DFT results

Formula; Symmetry; Case; expt.; Functional; Result
tetragonal Pt3Al; P4/mbm; Si replacing Pt (site 3 of 3), sublattice concentration 1/24; -; r²SCAN; "lattice parameter along the a axis 5.477 Å; c 7.844 Å; lattice volume change on a per-atom basis -0.281 %"
Na2Be4(B2O5)(BO3)2; P1; -; -; GGA-PBE; "lattice parameter along the a axis 8.913 Å; cell parameter along the b axis 12.933 Å; c 15.389 Å; α 89.98 deg; lattice parameter β 89.97 deg; lattice angle γ 69.78 deg"
NiAl2O4; Imma; -; -; r²SCAN; "lattice parameter along the a axis 5.615 Å; cell parameter along the b axis 5.728 Å; c 8.056 Å"
TiMoSiC3; P3m1; -; -; r²SCAN; "lattice parameter along the a axis 3.277 Å; c 15.61 Å"
Cu2CdSiS4; Pmn21; at 5 GPa; "Cu2CdSiS4 (Pmn21): a = 7.609, b = 6.481, c = 6.249 Å (single crystal, 296 K, single-crystal XRD, on the paper's own axes); Cu2CdSiS4 (orthorhombic, Pmn21) at ambient pressure: density = 4.27 g/cm³ (X-ray density)"; HSE06; "lattice parameter along the a axis 7.508 Å; cell parameter along the b axis 6.343 Å; c 6.161 Å; volumetric mass density 4.480 g/cm3; ⟨dNN⟩ 2.199 Å; minimum first-shell distance around Cd 2.500 Å"
rhombohedral bismuth(III) telluride; -; -; a = 4.383, c = 30.487 Å (hexagonal), density = 7.73 g/cm³ (298 K); HSE06+D3; "lattice parameter along the a axis 4.381 Å; c 31.10 Å; volumetric mass density 7.719 g/cm3; ⟨dNN⟩ 3.086 Å; minimum first-shell distance around Te 3.047 Å; longest Te–neighbour distance in the first coordination sphere 3.243 Å"
C10H7F2N3O; P-1; P = 0.5 GPa; -; HSE06+D3; "lattice parameter along the a axis 4.614 Å; cell parameter along the b axis 9.662 Å; c 10.52 Å; volumetric mass density 1.639 g/cm3; ⟨dNN⟩ 1.185 Å; minimum first-shell distance around N 1.318 Å"
ordered Sn0.125Si0.375Ge0.5; Fmm2; -; -; r²SCAN; "lattice parameter along the a axis 8.044 Å; cell parameter along the b axis 16.07 Å; c 11.36 Å"
GdAg2; I4/mmm; -; a = 3.728, c = 9.296 Å (MoSi2 type, X-ray diffraction); revPBE; "lattice parameter along the a axis 3.816 Å; c 9.506 Å"
K3SmAs2S8; C2/c; -; -; r2SCAN-L; "lattice parameter along the a axis 10.420 Å; cell parameter along the b axis 18.955 Å; c 8.848 Å; lattice parameter β 116.86 deg"
Mg2SCl2; R-3m; -; -; r2SCAN+D3(BJ); "lattice parameter along the a axis 3.628 Å; c 26.26 Å; volumetric mass density 2.522 g/cm3; ⟨dNN⟩ 2.510 Å"
ordered Sn0.4Si0.2Ge0.4; R3m; ε_biax = -2.4% in the (0001) plane; -; r²SCAN; "lattice parameter along the a axis 4.128 Å; c 52.89 Å; volumetric mass density 5.244 g/cm3; ⟨dNN⟩ 2.523 Å; minimum first-shell distance around Si 2.396 Å; longest Si–neighbour distance in the first coordination sphere 2.574 Å"
SnTeS4; P2/m; -; -; HSE06+D3; "lattice parameter along the a axis 6.080 Å; cell parameter along the b axis 3.706 Å; c 6.447 Å; volumetric mass density 4.282 g/cm3; ⟨dNN⟩ 2.580 Å; lattice parameter β (conventional cell) 90.02 deg"
iron cobalt boride FeCo2B; Pnma; ε_biax = +0.5% in the (100) plane; -; GGA-PBEsol; "lattice parameter along the a axis 5.161 Å; cell parameter along the b axis 6.517 Å; c 4.370 Å; volumetric mass density 8.338 g/cm3; ⟨dNN⟩ 2.032 Å; minimum first-shell distance around Co 2.016 Å"
mercury chromium fluoride HgCrF6; R-3; Zn replacing Hg, sublattice concentration 1/4; -; r²SCAN; "lattice parameter along the a axis 5.075 Å; c 14.12 Å; avg. dopant–NN distance (6 neighbors) 2.058 Å; lattice volume change on a per-atom basis -2.934 %"
tantalum niobium tungsten oxide Ta2NbWO6; R3; -; -; GGA-PBEsol; "lattice parameter along the a axis 4.811 Å; c 16.64 Å; volumetric mass density 10.97 g/cm3; ⟨dNN⟩ 2.092 Å"